Na2Pd(NO3)4 (P21/c) was studied in DFT-r2SCAN, where its pressure coefficient of the band gap dE_g/dP equals 28.2 meV/GPa, its calculated band gap volume deformation potential equals -0.67 eV, its calculated V(∂Eg^dir/∂V) equals -0.68 eV and its bulk modulus B equals 23.5 GPa.
Within r²SCAN+rVV10, tetragonal C₁₀H₆CuN₄NiS₄ (P4₂/mmc) is found to have a N 2p PDOS per atom integrated over occupied states of 3.1, a VBM-referenced center of mass of the occupied N 2p partial DOS of -6.13 eV, a H 1s PDOS per atom integrated over occupied states of 0.6, a VBM-referenced center of mass of the occupied H 1s partial DOS of -8.12 eV, a S 3p PDOS per atom integrated over occupied states of 4.3 and a VBM-referenced center of mass of the occupied S 3p partial DOS of -3.63 eV.
monoclinic SrLa₃NiCoO₈ (Pm) was studied in r²SCAN+U, where its energy offset ΔE to the next same-spin valence band equals 0.31 eV.
Within DFT-HSE06, 2H-AlP is found to have a calculated energy gap of 2.66 eV. In experiments on AlP (F-43m), the band gap is 2.5 eV (300 K).
trigonal ZnGeTeO₆ (P312) was studied in the Bethe-Salpeter equation (on r²SCAN's bands, from G0W0's gap), where its calculated first bright exciton energy (based on the G0W0 gap) equals 4.49 eV.
tetragonal AuCd₄ (I4/mmm) was studied in DFT-PBEsol, where its lowest zone-centre optic mode frequency (negative when imaginary) equals 54.46 1/cm.
Within DFT-HSE06, trigonal SrPtF₆ (P-31c) is found to have a calculated direct gap Eg^dir of 4.90 eV, a calculated Eg^SOC of 4.71 eV and a calculated SOC-corrected minimum direct gap of 4.72 eV.
cubic BaCuAs (P2₁3) was studied in DFT-HSE06, where its calculated energy gap equals 1.39 eV.
I4/mmm Rb2HgO2(110) on C2/c LaNbO4(010) was studied in r²SCAN+rVV10 with HSE06 band edges, where its valence band step from LaNbO₄ to Rb₂HgO₂ equals 0.676 eV and its conduction band step from LaNbO₄ to Rb₂HgO₂ equals -1.19 eV.
Within DFT-r2SCAN, rhombohedral Ca₄HfNb₃N₈ (R-3m) is found to have an average Ca Bader charge of 1.39 e, an average Hf Bader charge of 2.30 e, an average Nb Bader charge of 2.18 e and an average N Bader charge of -1.80 e.
orthorhombic SrNi₄ZnP₃ (Cmcm) was studied in DFT-r2SCAN, where its V/N equals 14.1 Å³ per atom.
Within r²SCAN+rVV10, monoclinic BaSr₅Te₆ (C2/m) (at 600 K) is found to have an a-axis phonon thermal conductivity κph of 3.2 W/(m K), a κL along b of 3.0 W/(m K) and a lattice part of the thermal conductivity along c of 3.3 W/(m K).
tetragonal WPt₁₂Zn₃ (P4/mmm) was studied in DFT-r2SCAN, where its real part of the dielectric function at 633 nm equals -9.8 and its ε2 at 633 nm equals 33.
monoclinic Cs₃Sr₂PaO₆ (C2/m) was studied in DFT-HSE06, where its calculated energy gap equals 4.26 eV.
Within PET-MAD-S 1.6 (machine-learned potential), tetragonal LaNi₂As₂ (I4/mmm) (+1.5% biaxial strain in the (001) plane, other dimensions held) is found to have a lowest zone-centre optic mode frequency (negative when imaginary) of -42.44 1/cm.
monoclinic Ga₂SnBi (P2₁/m) was studied in r²SCAN+rVV10, where its ρ × λ (worst axis) equals 11.7 ×10⁻¹⁶ Ω m².
Within r²SCAN+U, monoclinic Bi₄Al₇CrO₁₈ (P2) is found to have an elastic stiffness C11 of 181 GPa, an elastic stiffness C12 of 62.3 GPa, an elastic stiffness C13 of 88.1 GPa, an elastic stiffness C22 of 253 GPa, an elastic stiffness C23 of 69.6 GPa and an elastic stiffness C33 of 206 GPa.
Within r²SCAN+rVV10, Re_{Mo} in hexagonal ZrWMo₂S₈ (P-6m2) (1 in 6) is found to have an a-axis length of 3.268 angstrom, a c lattice constant of 24.69 angstrom, an avg. dopant–NN distance (6 neighbors) of 2.394 angstrom and a ΔV/V (per-atom volumes) of -0.267 %.
LaI (P63/mmc) was studied in DFT-r2SCAN, where its formation energy equals -1.26 eV/atom.
β-Li₃PO₄ was studied in DFT-r2SCAN, where its V/N equals 9.6 Å³ per atom. Experiment gives it a volume of 9.72 Å³/atom (diffraction).
cubic Fr₂BiCuBr₆ (Fm-3m) was studied in r²SCAN+rVV10 shifted to the HSE06 gap, where its refractive index n (λ → ∞) equals 2.29, its optical dielectric constant equals 5.26, its index of refraction at 589 nm equals 2.56, its energy at which direct absorption first reaches 1 per micrometre equals 2.81 eV, its calculated onset–gap separation (E_onset − E_gap) equals 1.18 eV and its energy at which direct absorption first reaches 10 per micrometre equals 2.86 eV.
Within DFT-HSE06, orthorhombic LiMgLa₂Ru₂Si₄ (C222) (+1.5% biaxial strain in the (001) plane) is found to have a calculated energy gap of 0.00 eV.
tetragonal CrFeGe (P4/nmm) (no spin) was studied in DFT-r2SCAN, where its V/N equals 12.4 Å³ per atom.
monoclinic Ca₂ScHfP₄ (P2/m) was studied in DFT-r2SCAN, where its average QTAIM atomic volume of Ca equals 13.3 Å^3, its average QTAIM atomic volume of Sc equals 10.7 Å^3, its average QTAIM atomic volume of Hf equals 13.5 Å^3 and its average QTAIM atomic volume of P equals 29.7 Å^3.
Within DFT-r2SCAN, cubic NbVZn₄ (F-43m) (remark: metallic, and in good metals electrons carry most of the heat) is found to have a Pugh ratio (K/G) of 1.58, a speed of longitudinal sound waves of 5.14 km/s, a transverse speed of sound of 3.01 km/s, an average sound speed v_avg of 3.34 km/s, a characteristic Debye temperature Θ of 410 K and a minimum lattice thermal conductivity of 1.1 W/(m K).
Cdᵢ in cubic ordered Cd₀.₇₅Zn₀.₂₅Se (P-43m) (in the growth that favours it most) was studied in r²SCAN+rVV10 with HSE06 band edges (remark: further charges may be stable), where its energy of formation for net charge +1 with the electron chemical potential at the VBM equals 0.76 eV and its energy of formation for net charge 0 with the electron chemical potential at the VBM equals 2.34 eV.
Ca2PtH4 (Pmmn) was studied in DFT-HSE06, where its calculated direct gap Eg^dir equals 1.78 eV, its calculated Eg^SOC equals 1.56 eV and its calculated SOC-corrected minimum direct gap equals 1.77 eV.
monoclinic LaMgFeSnO₆ (Pc) was studied in r²SCAN+U shifted to the HSE06 gap, where its refractive index n (λ → ∞) equals 2.06, its optical dielectric constant equals 4.25, its index of refraction at 589 nm equals 2.12, its optical anisotropy Δn in the long-wavelength limit equals 0.023, its refractive-index anisotropy at 589 nm equals 0.023 and its Abbe number Vd equals 24.
Within r²SCAN+rVV10, monoclinic GaSnO₂Cl (P2₁/m) is found to have a calculated direct gap Eg^dir of 3.31 eV and a calculated Eg^SOC of 3.26 eV.
trigonal Mg₂Ga₂S₂Se₃ (P-3m1) was studied in rev-vdW-DF2, where its lowest zone-centre optic mode frequency (negative when imaginary) equals 30.96 1/cm.
Ba3P2O2Se6 (P-3m1) (-0.75% biaxial strain in the (0001) plane) was studied in DFT-HSE06, where its calculated minimum direct band gap equals 1.942 eV.
Fm-3m CaTe(100) on P63mc MgTe(10-10) was studied in r²SCAN+rVV10, where its ideal work of separation (W_sep) equals 0.373 J m⁻², its d_min (film–substrate) equals 2.97 angstrom and its interface dipole barrier equals -1.24 eV.